HSE06 gives a complex of a substitutional tungsten impurity at the hafnium site and a substitutional lanthanum impurity at the zirconium site (WHf–LaZr) in ordered Hf0.5Zr0.5O2 (space group Pc, #7) (chemically ordered alloy) a (-2/-1) level relative to the valence band maximum of 4.88 eV, a (-2/-1) level's depth below the conduction band minimum of 0.70 eV, a (-3/-2) level relative to the valence band maximum of 4.96 eV and a (-3/-2) level's depth below the conduction band minimum of 0.63 eV. HSE06 predicts that C2H6AlCl3Te (space group Pbcm) has a calculated minimum direct band gap of 5.06 eV, a calculated fundamental gap including spin–orbit effects of 4.95 eV and a calculated minimum direct band gap with spin-orbit coupling of 5.05 eV. r2SCAN+rVV10 gives 1T-VS2 (space group P-3m1) (remark: has imaginary modes) a wavenumber of the most imaginary phonon mode of -61 1/cm. r2SCAN+U predicts that monoclinic Tl2Cu3CrF12 (space group C2/m, #12) has a magnetization of 0.043 T. r2SCAN+U predicts that monoclinic KCuPO4·H2O (space group P21/c, #14) has a maximum spin moment within an atomic sphere of 0.70 μB and a total energy of the lowest non-AM ordering minus that of the lowest AM ordering of -1.2 meV per magnetic atom. HSE06 gives trigonal BaCu2GeS4 (space group P3121, #152) (under biaxial strain of +0.8% in the (0001) plane) a calculated VBM–CBM gap of 2.37 eV. In the lab, unstrained BaCu2GeS4 (P3121) shows a band gap of 2.47 eV (powder). r2SCAN+rVV10 gives monoclinic CaZnInBr5 (space group C2/c, #15) an average QTAIM atomic volume of Ca of 13.8 Å3, an average QTAIM atomic volume of Zn of 13.8 Å3, an average QTAIM atomic volume of In of 32.7 Å3 and an average QTAIM atomic volume of Br of 40.0 Å3. PET-OMat-S (machine-learned potential) gives FeC2 (space group Pmmn) a formation enthalpy of 0.47 eV atom⁻¹. r2SCAN predicts that monoclinic Pt3Si (space group P21/m, #11) has an electronic density of states N(EF) with SO coupling of 0.35 per eV per atom and an E_coh (SOC) of 5.46 eV atom⁻¹. r2SCAN and r2SCAN+U predicts that hexagonal Zn2Mo3O8 (space group P63mc, #186) (remark: signs depend on the cell's orientation) has an ionic contribution to the electro-optic coefficient r51 of 2.11 pm/V, an ionic contribution to the electro-optic coefficient r13 of 1.18 pm/V and an ionic contribution to the electro-optic coefficient r33 of 1.83 pm/V. r2SCAN predicts that GaAs has an average linear thermal expansion coefficient at 100 K of 2.9 ppm/K, an average linear thermal expansion coefficient at 200 K of 5.6 ppm/K, an average linear thermal expansion coefficient at room temperature of 6.4 ppm/K, an average linear thermal expansion coefficient at 400 K of 6.7 ppm/K, an average linear thermal expansion coefficient at 500 K of 6.9 ppm/K and an average linear thermal expansion coefficient at 700 K of 7.0 ppm/K. Measurements on it find a linear thermal expansion coefficient of 5.7 10⁻⁶/K (293 to 473 K). HSE06 gives the (011) facet of monoclinic Sr2Mn(PO4)(P2O7) (space group P21/c, #14) (terminated by SrO4 over O, from the bulk band edges) a surface electron affinity of 4.77 eV. r2SCAN gives tetragonal ordered Mn3Ge0.5Si0.5 (space group P4/mmm, #123) a R at λ = 450 nm of 49 %, a R at λ = 550 nm of 53 %, a R at λ = 633 nm of 54 % and a R at λ = 650 nm of 54 %. r2SCAN predicts that alpha′-Ag3In (space group Pm-3m) (remark: metallic, and in good metals electrons carry most of the heat) has an electron thermal conductivity ke at room temperature (WF law) of 130 W m-1 K-1, a bulk modulus divided by modulus of rigidity of 4.88, a longitudinal elastic wave velocity (vl) of 3.43 km/s, a speed of sound (transverse waves) of 1.38 km/s, a mean acoustic wave velocity of 1.56 km/s, a characteristic Debye temperature Θ of 176 K and a minimum lattice contribution to the thermal conductivity of 0.49 W m-1 K-1. PET-OMAD-S (machine-learned potential) predicts that cubic HfAuCuIn (space group F-43m, #216) has a formation enthalpy of -0.29 eV atom⁻¹. r2SCAN predicts that orthorhombic Ba4TiIr2O10 (space group Cmc21, #36) has an a-axis hole effective mass of 2.0 m₀, a mh* along c of 5.8 m₀ and a hole mass along the b-axis of 21 m₀. r2SCAN+rVV10 with HSE06 band edges predicts that tetragonal InGaAs2 (100) [zincblende (110)]/tetragonal AlGaAs2 (100) [zincblende (110)] (remark: not checked against measurements) has an Ev(InGaAs2) - Ev(AlGaAs2) of 0.43 eV and an Ec(InGaAs2) - Ec(AlGaAs2) of -0.76 eV. r2SCAN predicts that tetragonal Ca3MgGa2 (space group P4/mmm, #123) has a R at λ = 450 nm of 58 %, a R at λ = 550 nm of 65 %, a R at λ = 633 nm of 63 % and a R at λ = 650 nm of 64 %. r2SCAN+U shifted to the HSE06 gap gives monoclinic NaMnSi2O6 (space group C2/c, #15) a long-wavelength index of refraction of 1.75, an optical dielectric constant of 3.08, a n(589 nm) of 1.79, a long-wavelength refractive-index anisotropy of 0.136, a birefringence at a wavelength of 589 nm of 0.160 and an Abbe number (νd) of 25. As measured, it has a refractive index of 1.795 (namansilite (pyroxene), at 589 nm, middle principal value, natural mineral). r2SCAN+SOC predicts that rhombohedral MgLaPtAu (space group R3m, #160) has a density of states within about 0.2 eV of the Fermi energy of 0.395 states/eV per atom and a mean Fermi speed of 5.577 10⁵ m/s. GAM gives a (110) film of Co2AlSi (about 8 Å thick (on the ordered crystal's own axes), with Zn for the outermost Al) (remark: doubtful) an E_vac − EF of 4.63 eV. HSE06 + SOC gives mobile electrons in cubic Rb2NaRhF6 (space group Fm-3m, #225) a highest power factor normalised by the relaxation time at room temperature of 14 ×10¹⁰ W/(m K² s), a highest power factor normalised by the relaxation time at 600 K of 23 ×10¹⁰ W/(m K² s) and a highest power factor normalised by the relaxation time at 900 K of 24 ×10¹⁰ W/(m K² s). r2SCAN gives monoclinic Bi2ZnSnO6 (space group P21/c, #14) a hole mass mh at 26 degrees from [101] of 2.0 m₀, a hole mass along the b-axis of 3.7 m₀ and a hole mass mh at 10 degrees from [10−1] of 4.0 m₀. r2SCAN predicts that the (110) surface of Th2Ga (space group I4/mcm) (ending in 2 Th over Th) has an E_vac − EF of 2.78 eV.